lanthanum thorium carbide (La4Th2C3) in P-3m1 was studied in r²SCAN+rVV10, where its mass per unit volume equals 7.44 g/cc, its crystal binding energy relative to isolated atoms equals 6.12 eV atom⁻¹ and its density of states at the Fermi level equals 0.457 per eV per atom.
ScMoIBr5 in Pmma was studied in r²SCAN+U+rVV10, where its mean atomic volume equals 32.1 Å³ per atom.
Within r²SCAN+U, CsCoF4 in P4/mmm is found to have a total magnetic moment per atom of 0.00 μB/atom.
argutite (GeO2) (-2.4% (001) biaxial strain) was studied in SCAN, where its mean atomic volume equals 9.1 Å³ per atom. When unstrained GeO2 (P42/mnm) is measured, the volume is 9.23 Å³/atom (diffraction).
Within PBEsol, intermetallic RuIrAgMo in P3m1 (in the RuIrAgCu lattice) is found to have an average DOS within approximately ±0.2 eV of the Fermi level of 0.709 states/eV per atom, a Fermi velocity averaged over the Fermi surface of 5.000 10⁵ m/s, a Drude plasma energy ħω_p averaged over directions of 6.409 eV, a ħω_p,ab of 7.104 eV, a Drude plasma energy ħω_p along the c axis of 4.722 eV and a ρ0λ averaged over transport directions of 7.289 10⁻¹⁶ Ω m².
MgIn2 in Pnma was studied in r²SCAN, where its mass per unit volume equals 5.90 g/cc, its crystal binding energy relative to isolated atoms equals 2.25 eV atom⁻¹ and its density of states at the Fermi level equals 0.373 per eV per atom.
Within PBEsol, wurtzite BP in P63mc (-1% (0001) biaxial strain) is found to have an out-of-plane strain ε⊥ for the (0001) orientation of 0.128 %.
Within r²SCAN+rVV10, rokühnite (FeCl2·2H2O) is found to have a formation enthalpy of -1.12 eV atom⁻¹. In experiments on it, the formation enthalpy is -955 kJ/mol for FeCl2(H2O)2 (298 K).
Within r²SCAN+D4, NSO3F3 in R3 is found to have a mass per unit volume of 2.24 g/cc and an E_compound − E_competing phases of 323 meV atom⁻¹.
Within PBEsol, AlBP2 in R3m (-1% biaxial strain in the (11-20) plane) is found to have a unit-cell edge length a of 3.482 angstrom, a unit cell dimension c of 17.67 angstrom, a mass per unit volume of 2.659 g/cc, a mean nearest-neighbour distance of 2.061 angstrom, a smallest first-neighbour distance of boron of 1.953 angstrom and a longest B bond length in the first coordination shell of 2.110 angstrom.
Eu2SiSe4 in P21 was studied in r²SCAN, where its mass per unit volume equals 5.61 g/cc and its crystal binding energy relative to isolated atoms equals 4.30 eV atom⁻¹.
Within PBEsol, NaCl-type NaH is found to have a mean atomic volume of 13.8 Å³ per atom. Measurements on it find a volume of 14.53 Å³/atom (diffraction).
Within r²SCAN, Fe6PtAl in R-3m is found to have a total magnetic moment per atom of 2.08 μB/atom.
(C3H3N3)2(I2) in P-1 was studied in r²SCAN, where its mass per unit volume equals 2.17 g/cc, its E_compound − E_competing phases equals 412 meV atom⁻¹ and its crystal binding energy relative to isolated atoms equals 4.36 eV atom⁻¹.
Na3(BF4)F2 in C2/m was studied in r²SCAN, where its mean atomic volume equals 12.9 Å³ per atom.
intermetallic YbAu4 in I4/m was studied in PBE, where its formation enthalpy equals -0.49 eV atom⁻¹.
Within MACE-MPA-0 (machine-learned potential), hafnium tantalum niobium carbide (HfTaNb2C4) in P4/mmm is found to have an arithmetic mean of the Voigt and Reuss shear moduli of 205.1 GPa, a Young's modulus (Voigt–Reuss–Hill average) of 509.2 GPa, an elastic tensor component C11 of 677.4 GPa, an elastic tensor component C12 of 156.6 GPa, an elastic tensor component C13 of 154.3 GPa and an elastic tensor component C33 of 666.4 GPa.
Within PBE, Ge (+1.5% (001) biaxial strain) is found to have a mean atomic volume of 24.5 Å³ per atom. Experiment gives unstrained Ge (Fd-3m) a volume of 22.64 Å³/atom (298 K, diffraction).
yttrium aluminum silicide (YAlSi) in Cmcm was studied in PBEsol, fully quasi-harmonic, where its fully quasi-harmonic average linear thermal expansivity at 300 K using the PBEsol functional equals 11.6 10⁻⁶/K.
zinc-blende Si0.5Ge0.5 in F-43m (+0.5% (001) biaxial strain) was studied in PBEsol, where its mean atomic volume equals 21.4 Å³ per atom.
Within PBEsol, antifluorite Be2B in Fm-3m is found to have an average DOS within approximately ±0.2 eV of the Fermi level of 0.247 states/eV per atom, a Fermi velocity averaged over the Fermi surface of 9.641 10⁵ m/s, an arithmetic mean of the Voigt and Reuss shear moduli of 114.3 GPa, a Young's modulus (Voigt–Reuss–Hill average) of 273.0 GPa, an elastic tensor component C11 of 270.2 GPa and an elastic tensor component C12 of 88.18 GPa. Measurements on it find a shear modulus of 123 GPa (ceramic, ultrasonic velocity).
Within r²SCAN, NaSc2CF2 in P-3m1 is found to have a formation enthalpy of -2.20 eV atom⁻¹.
intermetallic TaCo2Ir in I4/mmm was studied in r²SCAN, where its formation enthalpy equals -0.23 eV atom⁻¹.
Within PBE, intermetallic NbAl5 in P6322 (remark: doubtful) is found to have an average DOS within approximately ±0.4 eV of the Fermi level of 0.496 states/eV per atom.